Zn3Mg2Se2Te3 [R3m]
functional: r2SCAN
remark: doubtful: two programs disagree under PBEsol
lattice constant c: 52.77 Å

paramelaconite (Cu4O3), +1.5% uniaxial strain along [100]
functional: r2SCAN
lattice constant c: 9.779 Å
density: 6.008 g/cm³
mean distance to the nearest neighbour: 1.860 Å
shortest distance from Cu to its first shell of neighbours: 1.825 Å
longest distance from Cu to its first shell of neighbours: 1.989 Å
mean transverse strain: -0.366 %
experiment: unstrained Cu4O3 (I41/amd): a = 5.837, c = 9.932 Å (diffraction); unstrained Cu4O3 (paramelaconite, tetragonal, I41/amd): density 6.04 g/cm³

tetragonal scheelite BiVO4 [I41/a], -3% biaxial strain in the (110) plane
functional: r2SCAN
lattice constant c: 11.27 Å
density: 7.285 g/cm³
mean distance to the nearest neighbour: 1.828 Å
shortest distance from V to its first shell of neighbours: 1.713 Å
longest distance from V to its first shell of neighbours: 1.726 Å
strain normal to the (110) plane: 3.022 %
experiment: unstrained BiVO4 (pucherite, Pbcn): density 6.57 g/cm³; unstrained BiVO4 (tetragonal scheelite type, I41/a): a = 5.147, c = 11.722 Å

ScSb3SeTe5 [R3m]
functional: r2SCAN+D3(BJ)
remark: doubtful: two programs disagree under rVV10
lattice constant c: 61.04 Å

K2Na2OSe [P4mm], +1.6% biaxial strain in the (100) plane
functional: r2SCAN
lattice constant c: 7.191 Å
density: 2.645 g/cm³
mean distance to the nearest neighbour: 2.724 Å
shortest distance from Na to its first shell of neighbours: 2.484 Å
longest distance from Na to its first shell of neighbours: 2.532 Å

Ga5PAs3Sb [R3m], +0.75% uniaxial strain along [11-20]
functional: PBEsol
lattice constant c: 49.42 Å
density: 5.164 g/cm³
mean distance to the nearest neighbour: 2.441 Å
shortest distance from As to its first shell of neighbours: 2.433 Å
longest distance from As to its first shell of neighbours: 2.471 Å
mean transverse strain: -0.216 %

Zn8SeTe7 [P3m1], -1% biaxial strain in the (10-10) plane
functional: HSE06
lattice constant c: 27.98 Å
density: 5.555 g/cm³
mean distance to the nearest neighbour: 2.610 Å
shortest distance from Zn to its first shell of neighbours: 2.464 Å
longest distance from Zn to its first shell of neighbours: 2.654 Å
strain normal to the (10-10) plane: 0.755 %